Computed values

Pd3Te2Se2 (No. 12) by DFT (r2SCAN) => interband ε2 (0.5 eV) 74, interband ε2 (0.75 eV) 70, interband ε2 (1 eV) 56, interband ε2 (1.25 eV) 46, interband ε2 (1.5 eV) 34, interband ε2 (2 eV) 16
FeVP4O14 (No. 1) by r2SCAN+U and HSE06 => strongest infrared line 983 cm-1, strongest infrared line's intensity 3468 km/mol, total infrared intensity 29149 km/mol, highest polar longitudinal frequency 1285 cm-1
Cs6Cl5F (No. 12) by r2SCAN+rVV10 => hole mass (along [10−1]) 2.0 m_e, hole mass (along b) 18 m_e, hole mass (along [101]) 23 m_e
Ga5Mn2Ta (No. 139) by DFT (r2SCAN) => field gradient Vzz (Ta) -6.30 ×10²¹ V/m², field gradient's asymmetry (Ta) 0.00, quadrupole coupling size (Ta) 483 MHz, highest NQR line (Ta) 104 MHz, field gradient Vzz (Mn) 5.36 ×10²¹ V/m², field gradient's asymmetry (Mn) 0.00
Ni2La5As (No. 11), spin polarisation off by DFT (r2SCAN) => density 6.84 g/cm³, cohesive energy 4.54 eV/atom, states at Fermi level 0.95 per eV per atom
YBO2Se (No. 36), oxygen vacancy defect, on the 4a site, fractional coordinates 0, 0.03, 0.08 by r2SCAN with HSE06 band edges => zero phonon line (hole capture at charge -1) 3.09 eV, relaxation energy (hole capture at charge -1) 0.85 eV, mean phonon energy (hole capture at charge -1) 126 meV, classical barrier to nonradiative capture (hole capture at charge -1) 1.47 eV, emission peak if radiative (hole capture at charge -1) 2.24 eV, emission width at 300 K (hole capture at charge -1) 0.78 eV
CoSrF4 (No. 88) by r2SCAN+U => quadrupole coupling size (Co) 24.6 MHz, highest NQR line (Co) 5.26 MHz, field gradient Vzz (F) 6.19 ×10²¹ V/m², field gradient's asymmetry (F) 0.09
TaRbS3 (No. 11) by r2SCAN+rVV10 shifted to the HSE06 gap => refractive index at 589 nm (nearly perpendicular to the ab plane) 2.48, refractive index at 589 nm (at 5° from a) 2.55, refractive index at 589 nm (along b) 3.37
MoW2Se4S2 (No. 156) by DFT (r2SCAN) => powder d 5.10 pm/V, largest d with pump and harmonic polarised alike 6.91 pm/V, Miller ratio 0.005 pm/V
Sr16Ge15MoO48 (No. 225) by r2SCANh => formation energy -2.46 eV/atom
anti-NiAs-type RhB by DFT (r2SCAN) => wavelength (dip in reflectance) 580 nm, reflectance (dip in reflectance) 42 %
Pd2PtTe6 (C2/m) by r2SCAN+rVV10 (remark: elastically unstable) => elastic constant (C11) 46.4 GPa, elastic constant (C12) 19.1 GPa, elastic constant (C13) 36.1 GPa, elastic constant (C22) 93.9 GPa, elastic constant (C23) 35.1 GPa, elastic constant (C33) 42.8 GPa
Ba3GeO (No. 62), start: r²SCAN by GW (G₀W₀@r2SCAN) => calculated band gap 0.77 eV [expt.: band gap 0.58 eV (orthorhombic inverse perovskite, ceramic, 300 K, diffuse reflectance)]
Ta4SrO11 (No. 182) by DFT (r2SCAN) => vibrational free energy (50 K) 69 meV/atom, vibrational free energy (100 K) 67 meV/atom, vibrational free energy (200 K) 58 meV/atom, vibrational free energy (298 K) 41 meV/atom, vibrational free energy (600 K) -45 meV/atom, vibrational free energy (1000 K) -215 meV/atom
Cr10SrO15 (No. 64) by r2SCAN+U => hole mass (along a) 10 m_e, hole mass (along b) 21 m_e, hole mass (along c) 24 m_e
Cd2HgMgSe4 (No. 121), fluorine substituting for selenium by hybrid DFT (HSE06) => transition level above valence band (+1/0) 1.59 eV, transition level below conduction band (+1/0) 0.01 eV
HfSr2Se4 (No. 139) by hybrid DFT (HSE06) => formation energy -1.81 eV/atom
La2Te2S (No. 36) by r2SCAN+rVV10 shifted to the HSE06 gap => refractive index at 589 nm (along a) 3.22, refractive index at 589 nm (along b) 3.14, refractive index at 589 nm (along c) 3.20
Zn2SiO4-V (No. 74), calculated at 300 K by DFT (r2SCAN) => lattice thermal conductivity 4.9 W/(m K), isotopically pure lattice thermal conductivity 4.9 W/(m K), lattice thermal conductivity in 100 nm grains 3.4 W/(m K), lattice thermal diffusivity 1.6 mm²/s, isochoric heat capacity 3.03 MJ/(m³ K), heat capacity weighted anharmonic linewidth percent of frequency 2.9
PdBiY4Te3 (No. 160) by r2SCAN+rVV10 => mean ε2 of the transitions between bands from 800 to 2500 nm 7.3, mean absorption of a small sphere in water from 700 to 1350 nm 18.7 μm² per μm³, mean absorption of a small sphere in water from 400 to 700 nm 13.3 μm² per μm³
Al3Ca3SbSi2O14 (No. 150) by DFT (r2SCAN) => formation energy -3.08 eV/atom
Bi2CaS2F4 (No. 139) by DFT (r2SCAN) (remark: has imaginary modes) => electronic permittivity 7.77, refractive index 2.79, birefringence 1.019, reflectance below the gap 0.223, electronic polarisability 24.5 Å³ per formula unit, highest polar longitudinal frequency 431 cm-1
Si2N2O (No. 36), hydrogen in an interstitial position paired with phosphorus substituting for silicon by hybrid DFT (HSE06) (remark: some electrons of P_Si–H_i(-4) may be the host's own; P_Si–H_i(-4) may not be converged; the host may rearrange around P_Si–H_i(-4); some electrons of P_Si(-3) may be the host's own) => binding energy (positive if they attract) (Fermi level at the conduction band's bottom) -0.18 eV
Sn3AgSr2 (No. 8) by vdW-DF-cx => calculated band gap 0.00 eV